r2SCAN predicts that Li2MnPaSe4 (I-4m2) has a net magnetic moment of 0.00 μB per atom.
r2SCAN+rVV10 gives rhombohedral PaNaSe2 (R-3m, #166) a states at the Fermi level of 0.41 per eV per atom.
r2SCAN+U+rVV10 gives CdI2-type MnI2 (temperature: 300 K) a median speed (heat carriers along the best direction) of 1.3 km/s and a median lifetime (heat carriers along the best direction) of 5.9 ps.
r2SCAN gives a statistically disordered mixed crystal of BaxPb1−xTiO3 (x = 0.238) (P4mm, #99) a mixing energy of 3.0 meV/atom, an interaction parameter of 0.083 eV per shared site, a density of 7.26 g/cm³ and a volume above Vegard's law of -0.6 %.
r2SCAN gives wadsleyite (Mg2SiO4) (Imma, #74) (temperature: 600 K) a median free path (heat carriers) of 25 nm, a median speed (heat carriers) of 5.5 km/s and a median lifetime (heat carriers) of 4.7 ps.
r2SCAN+U gives monoclinic Cr2Ca3O8 (C2, #5) a mean Bader basin volume (Ca) of 11.9 Å³, a mean Bader basin volume (Cr) of 7.3 Å³ and a mean Bader basin volume (O) of 14.0 Å³.
r2SCAN with HSE06 band edges predicts that crystalline Ag3Pt/a-ZrO2 (remark: a learned potential made the glass; doubtful) has a hole barrier of 3.257 eV.
r2SCAN with HSE06 band edges predicts that a Cu_{Ge} center in trigonal Cu2SrGeS4 (P3221, #154) (optimal growth conditions for forming the defect) has a formation energy with Fermi level at valence band top (charge -2) of 3.55 eV and a formation energy with Fermi level at valence band top (charge -3) of 5.61 eV.
r2SCAN gives tetragonal RuUAsO (P4/nmm, #129) a states at Fermi level with spin-orbit coupling of 0.43 per eV per atom.
HSE06 predicts that tetragonal NbSr2O4 (I4/mmm, #139) (under an applied pressure of 20 GPa) has a lowest optical phonon at the zone centre (negative if imaginary) of 126.6 cm⁻¹.
PBEsol+DMFT at 600 K, paramagnetic gives rhombohedral RuCa3NaO6 (R-3c, #167) (double counting: following, bands: pbesol, kelvin: 600) a gap of the paramagnet by DMFT of 1.2 eV, a paramagnet's largest lasting local moment along one axis by DMFT of 2.34 μB and a largest instantaneous local moment along one axis by DMFT of 2.66 μB.
PBEsol gives tetragonal Rh2NdGe2 (I4/mmm, #139) a volume of 17.7 Å³ per atom. In experiments on it, the volume is 17.87 Å³/atom (diffraction).
r2SCAN+rVV10 gives triclinic C18H20N4O8 (P-1, #2) a bulk modulus of 14 GPa.
PBEsol gives trigonal Mg3STe2 (P-3m1, #164) a lowest optical phonon at the zone centre (negative if imaginary) of 67.33 cm⁻¹.
LAK gives an atomically thin sheet of CrSCl (180°-twisted bilayer, Cl-on-Cl stacking) a largest spin moment on one atom of 3.092 μB.
r2SCAN predicts that tetragonal TaZr2C3 (I4/mmm, #139) has an absorption of a small sphere in water (400 to 700 nm) of 12 μm²/μm³ and an absorption of a small sphere in water (700 to 1350 nm) of 12 μm²/μm³.